CuAl3P2S2 [Pmn21, orthorhombic] by r2SCAN => volumetric mass density 2.89 g/cm³, decomposition energy (negative if stable) 49 meV/atom, atomization energy per atom 4.23 eV/atom
CuAu-ordered Ga2SbAs by PBEsol => K0 60 GPa
PdGa [Pm-3m, cubic] by r2SCAN => formation energy -0.56 eV/atom; vs measured: PdGa (P213): formation enthalpy = -143 kJ/mol (by high-temperature direct synthesis calorimetry)
SiGe7 [P-43m, cubic] by PBE (remark: doubtful) => Poisson's ratio νH in the Hill approximation 0.179
TiGe3O8 [Immm] by PBE => formation energy -1.95 eV/atom
LiHf2Re [Fm-3m, cubic] by PBEsol with the coupling to phonons => Sommerfeld constant γ 10.91 mJ/(mol K²)
BaPt(CN)4 [C2/m, monoclinic], NM calculation by r2SCAN => formation energy -0.25 eV/atom
RaRh2 [P4332], (110) surface by r2SCAN => specific surface energy 0.94 J/m^2
HfZrNb2N4 [P-6m2, hexagonal] by PET-MAD-S 1.6 (machine-learned potential) => formation energy -1.65 eV/atom
LuThO3Br [P4/nmm, tetragonal] by HSE06 => calculated Eg^dir 5.28 eV
InGaSeTe [R3m, rhombohedral], 2D slab, 4 layers thick by HSE06@PBE (remark: doubtful) => surface IP 5.61 eV
LaCo4B [P6/mmm, hexagonal], NM calculation by r2SCAN => K0 162 GPa
cubic boron monoarsenide [F-43m, cubic], (110)-plane biaxial strain: -1.2% by GFN1-xTB (tight binding) => cell volume per atom 12.8 Å^3/atom; vs measured: unstrained BAs (F-43m): volume = 13.63 Å³/atom (diffraction)
Mn5(AsF6)2F18 [P-1, triclinic] by r²SCAN+U => volumetric mass density 3.70 g/cm³, decomposition energy (negative if stable) 17 meV/atom
WMoCSi [Pmm2, orthorhombic] by PBE => density of states within about 0.2 eV of the Fermi energy 0.469 states/eV per atom, Fermi-surface average of vF 3.824 10⁵ m/s
Pr4Sc5Rh7O24 [P21, monoclinic] by HSE06 (remark: 4f levels left out) => calculated Eg^dir 2.70 eV
LiLuRhPt [F-43m, cubic] by r2SCAN => magnetization M 0.00 μB per atom
SrMnAs2 [P4/nmm, tetragonal] by r2SCAN => max. atomic moment 3.88 Bohr magnetons, magnetisation μ0M 0.00 T, modulus of the electron spin polarization P(EF) 0.0 %, energy advantage of parallel spin alignment over the best alternative arrangement -501 meV per magnetic atom
bct elemental tin [I4/mmm, tetragonal] by PBEsol => K0 49 GPa; vs measured: bulk modulus = 56.65 GPa (body-centered tetragonal, high-pressure phase, extrapolated to zero pressure, diamond anvil XRD)
Ni3CdN [Pm-3m] by PBEsol, fully quasi-harmonic => fully quasi-harmonic average linear thermal expansivity at 300 K using the PBEsol functional 11.0 ppm/K
La2ScInO6 [P21/c, monoclinic], (001)-plane biaxial strain: +1.2% by MACE-MPA-0 (machine-learned potential) => strain energy 3.040 meV/atom, average in-plane stress (σxx + σyy)/2 (tensile > 0) 2.876 GPa
ZrW2 [Fd-3m] by PBEsol => cell volume per atom 18.1 Å^3/atom; vs measured: volume = 18.36 Å³/atom (diffraction)
PrAuPb [P63/mmc, hexagonal] by r2SCAN (remark: 4f levels left out) => calculated E_gap 0.00 eV
CaNiGeH [P4/nmm, tetragonal] by r2SCAN => ρ(300 K) 26.4 μΩ cm